InAlO3 (Pnma) | MACE-MPA-0+D3(BJ) (machine-learned potential) | mean atomic volume 9.9 A^3/atom
gamma-tin nitride, P replacing N | r²SCAN with HSE06 band edges (remark: further charges may be stable) | zero-phonon line (ZPL) for hole capture at q = 0 0.96 eV | lattice relaxation energy for hole capture by the 0 charge state 0.31 eV | mean phonon energy of the q → q + 1 hole-capture transition with q = 0 45 meV | lower limit on the Huang–Rhys factor for hole capture by a center of charge 0 6.9 | classical nonradiative hole-trapping barrier (defect charge 0 before capture) 0.34 eV | PL peak position for radiative hole capture by the 0 charge state 0.65 eV
tetragonal Mg1 Mn1 O6 Te1 (P4<sub>2</sub>nm, no. 102), temperature: 300 | HSE06 (remark: without scattering by spins) | phonon thermal conductivity in the direction of highest conductivity at 300 K from HSE06 Boltzmann transport calculations 31.52 W m-1 K-1 | HSE06-BTE average κ<sub>lat</sub> at 300 K with no isotope scattering 27.68 W m-1 K-1 | HSE06 lattice thermal conductivity in the a direction at 300 K from the phonon BTE 24.60 W m-1 K-1 | lattice thermal conductivity along the b axis at 300 K from the Boltzmann transport equation with HSE06 24.60 W m-1 K-1 | HSE06 κ<sub>ph</sub>(300 K) along the crystallographic c axis from the Peierls–Boltzmann equation 31.52 W m-1 K-1
monoclinic silver neptunium chloride (AgNpCl<sub>6</sub>) (C2/m, no. 12) | r²SCAN+rVV10 | effective electron mass m*<sub>e</sub> (∥ [10−1]) 1.7 m0 | m<sub>e</sub>* at 2° from [101] 2.1 m0 | electron effective mass along the b axis 31 m0
orthorhombic rubidium silver bromide (Rb<sub>4</sub>AgBr<sub>3</sub>) (Cmmm, no. 65) | HSE06 | calculated bandgap energy 2.53 eV
ZnN6 (C2) | optB88-vdW | calculated minimum vertical band gap 3.657 eV
monoclinic manganese zirconium sulfide (MnZrS<sub>3</sub>) (P2<sub>1</sub>/m, no. 11) | r²SCAN and PBEsol+U | ε<sub>inf</sub> 11.3 | vibrational part of the static dielectric constant 9.07 | n 3.36 | birefringence 0.363 | below-gap reflectance 0.293 | electronic polarizability α<sub>e</sub> 17.4 Å³ per formula unit
orthorhombic indium aluminum sulfide (InAlS<sub>3</sub>) (Cmc2<sub>1</sub>, no. 36), electron transport | r²SCAN+SOC | 900 K Seebeck coefficient when doped to 1e+18 carriers per cubic centimeter -656 μV/K | 900 K Seebeck coefficient when doped to 1e+19 carriers per cubic centimeter -459 μV/K | 900 K Seebeck coefficient when doped to 1e+20 carriers per cubic centimeter -268 μV/K | 900 K Seebeck coefficient when doped to 1e+21 carriers per cubic centimeter -124 μV/K
La₃ZnAlS₇ (P6₃) | r2SCAN | total (electronic + ionic) dielectric constant 15.4
layered perovskite Ca<sub>3</sub>Ti<sub>2</sub>O<sub>7</sub>, -0.75% (001) biaxial strain | r2SCAN | length of lattice vector a 19.32 Å | unit-cell edge length b 5.375 Å | lattice parameter c 5.492 Å | calculated density 3.820 g cm⁻³ | mean nearest-neighbour distance 2.027 Å | min. O–1NN distance 1.930 Å; vs experiment: Ca3Ti2O7 (Cmc21): a = 19.507 Å (295 K, powder XRD, on the paper's own axes); unstrained Ca3Ti2O7 (Cmc21): density = 3.75 g/cm³ (annealed at 1200 C)
RbTlGeS3 (C2/m) | r²SCAN+rVV10 | EFG V<sub>zz</sub> (Rb) 3.09 ×10²¹ V/m² | asymmetry parameter η of the Rb EFG tensor 0.18 | Rb quadrupolar coupling constant C<sub>Q</sub> (absolute value) 9.98 MHz | highest Rb NQR frequency 5.02 MHz | EFG V<sub>zz</sub> (Tl) -11.6 ×10²¹ V/m² | asymmetry parameter η of the Tl EFG tensor 0.23
Sr2MgBiSb (Cmc21), Bi vacancy | r²SCAN+rVV10 with HSE06 band edges | (2+/+) charge transition level above the VBM 0.09 eV | (2+/+) charge transition level below the CBM 1.08 eV | (+/0) charge transition level above the VBM 0.98 eV | (+/0) charge transition level below the CBM 0.20 eV
monolayer phosphorene on NbC(100) | r²SCAN+rVV10 with HSE06 band edges (remark: this method failed a lab check: a barrier's change between two contacts, against spectra) | n-type barrier height 0.18 eV | p-type barrier height 1.337 eV
tetragonal thorium nickel silicide (ThNi<sub>2</sub>Si<sub>2</sub>) (I4/mmm, no. 139) | r2SCAN | electronic density of states at the Fermi level N(E<sub>F</sub>) 0.50 per eV per atom
cubic As1 Cu3 S4 (P-43m, no. 215), -0.8% (001) biaxial strain | r2SCAN | DOS near E<sub>F</sub> (about ±0.2 eV) 0.261 states/eV per atom | strain energy E<sub>s</sub> 0.771 meV per atom | average in-plane stress (σ<sub>xx</sub> + σ<sub>yy</sub>)/2 (tensile > 0) -0.758 GPa
tetragonal Ge1 O5 Sr3 (P4/ncc, no. 130), C replacing O, 16g position, fractional coordinates 0.08, 0.66, 0.4, growth environment where the defect forms most readily | r²SCAN with HSE06 band edges | defect formation energy of the +4 charge state for E<sub>F</sub> at the valence band edge -4.14 eV | defect formation energy of the +3 charge state for E<sub>F</sub> at the valence band edge -2.08 eV | defect formation energy of the +2 charge state for E<sub>F</sub> at the valence band edge -0.72 eV | defect formation energy of the +1 charge state for E<sub>F</sub> at the valence band edge 1.18 eV | defect formation energy of the -1 charge state for E<sub>F</sub> at the valence band edge 6.77 eV | defect formation energy of the -2 charge state for E<sub>F</sub> at the valence band edge 10.10 eV
cubic B3 Li1 N6 Sr4 (Im-3m, no. 229) | HSE06 | calculated minimum direct band gap 4.16 eV
cubic inverse perovskite Ca<sub>3</sub>GeO | r²SCAN+SOC (remark: The undoped crystal's own electrons and holes change the coefficient by 10 μV/K or more up to 10¹⁹ per cm³ at 600 K and up to 10¹⁹ at 900 K, and the second set's often at heavier doping and lower temperature too. Those values hang on the gap, and on giving electrons and holes the same relaxation time. r2SCAN usually makes a gap too narrow. HSE06 gives these bands a gap of 0.44 eV) | S<sub>undoped</sub>(300 K) -23 μV/K | S<sub>undoped</sub>(600 K) 14 μV/K | S<sub>undoped</sub>(900 K) 34 μV/K
tetragonal As7 In8 Sb1 (P-4m2, no. 115), under biaxial strain of +3.6% in the (001) plane, other dimensions fixed | r2SCAN | mean nearest-neighbour distance 2.717 Å | min. As–1NN distance 2.702 Å | maximum first-shell bond length around arsenic 2.741 Å
CsLuZnTeSe2 (Cmcm) | r²SCAN+rVV10 | energy above the convex hull 27 meV per atom | cohesive energy of the solid 3.97 eV atom⁻¹ | calculated density 5.73 g cm⁻³ | formation energy per atom including spin-orbit coupling -1.473 eV atom⁻¹
La4MnOSe6 (P63mc), at 300 K | r2SCAN | size of cubic forces relative to harmonic forces in per cent for classical thermal motion 17 | percent 4-phonon contribution to τ⁻¹ of heat-carrying phonons 17 | percentage contribution of tunneling to thermal conductivity 43
orthorhombic francium thallium chloride (FrTl<sub>3</sub>Cl<sub>4</sub>) (Cmmm, no. 65) | r²SCAN+rVV10 | EFG V<sub>zz</sub> (Fr) 7.11 ×10²¹ V/m² | asymmetry parameter η of the Fr EFG tensor 0.76
Sr2Ag3Sn (Cm) | r2SCAN | ΔH<sub>f</sub> -0.40 eV atom⁻¹
MgGaBr3 (Pnma) | r²SCAN+rVV10 | electron band mass 0.85 m0